Simulation summary

Task: estimate the DFT-r2SCAN result for tetragonal EuPaS$_4$ [I4$_1$/amd].
Answer: atomic volume 23.4 Å3/atom

Q: What does DFT-r2SCAN give for tetragonal BiUTe [P4/nmm]?
A: The atomic volume is 31.2 Å3/atom.

Task: estimate the DFT-PBEsol result for cubic Hf$_3$ZrN$_4$ [Pm$\bar{3}$m].
Answer: atomic volume 11.4 Å3/atom

Q: What does EAM (force field) give for cubic vanadium (V) [Im$\bar{3}$m] (at 6 GPa)?
A: The atomic volume is 13.5 Å3/atom.
In the lab, V (Im-3m) at ambient pressure shows a volume of 13.88 Å³/atom (diffraction).